Au4Ag3 (space group I4/mmm) / HISS / average volume per atom 17.6 Å³ per atom
KNaS (space group No. 129) / DFT-HSE06 / average volume per atom 28.2 Å³ per atom
CaAl2Te4 (space group No. 125), +0.5% biaxial strain in the (001) plane / DFT-r2SCAN / average volume per atom 32.3 Å³ per atom
Co3V2O8 (space group No. 36) / r2SCAN+U / average volume per atom 11.1 Å³ per atom [experiment: Co3V2O8 (Cmce): volume = 11.07 Å³/atom (diffraction)]
Hf2ZrPtAu2Al3 (space group No. 38) / DFT-r2SCAN / average volume per atom 18.0 Å³ per atom
TeCl4 (space group C2/c) / r2SCAN+rVV10 / average volume per atom 29.2 Å³ per atom [experiment: volume = 30.23 Å³/atom (diffraction)]
Tl2MnIn2Cl6 (space group No. 12) / r2SCAN+U+rVV10 / average volume per atom 30.3 Å³ per atom
HfZr3O8 (space group I-42m), +1.5% biaxial strain in the (100) plane / TPSS / average volume per atom 11.5 Å³ per atom
K2Pu2HfSe6 (space group No. 12) / r2SCAN+rVV10 / average volume per atom 30.6 Å³ per atom
Pt9Ag17Tl (space group R3m), no spin / DFT-r2SCAN / average volume per atom 16.6 Å³ per atom
Sc6Ag5 (space group Immm) / DFT-r2SCAN / average volume per atom 21.0 Å³ per atom
Y8Si3Te3Se (space group No. 166) / r2SCAN+rVV10 / average volume per atom 27.9 Å³ per atom
CdHgZn2S4 (space group No. 156) / TM / average volume per atom 22.3 Å³ per atom
Ba8Zr7TiO24 (space group Pm-3m) / r2SCAN0 / average volume per atom 14.4 Å³ per atom
PbGeTe6 (space group No. 123) / PET-MAD-S 1.6 (machine-learned potential) / average volume per atom 31.9 Å³ per atom
Sc2Zn (space group I4/mmm) / PET-OMAD-S (machine-learned potential) / average volume per atom 20.1 Å³ per atom
Cu2TeCl6 (space group No. 148) / r2SCAN+D3(BJ) / average volume per atom 23.7 Å³ per atom
CuPt4 (space group No. 87) / DFT-r2SCAN / average volume per atom 14.6 Å³ per atom
Hg5Cd5Te2S8 (space group No. 26) / r2SCAN+rVV10 / average volume per atom 26.9 Å³ per atom
Na2BaSi4 (space group Ima2) / DFT-r2SCAN / average volume per atom 26.3 Å³ per atom [experiment: volume = 26.21 Å³/atom (296 K, diffraction)]
LiAu3Al5 (space group No. 44) / DFT-r2SCAN / average volume per atom 18.1 Å³ per atom
Ba2Te3 (space group No. 2) / r2SCAN+rVV10 / average volume per atom 41.7 Å³ per atom
ordered Mg0.8Zn0.2S (space group No. 160), -1.5% uniaxial strain along [11-20] / DFT-r2SCAN / average volume per atom 21.8 Å³ per atom
V2Mo (space group Fmmm) / DFT-r2SCAN / average volume per atom 14.0 Å³ per atom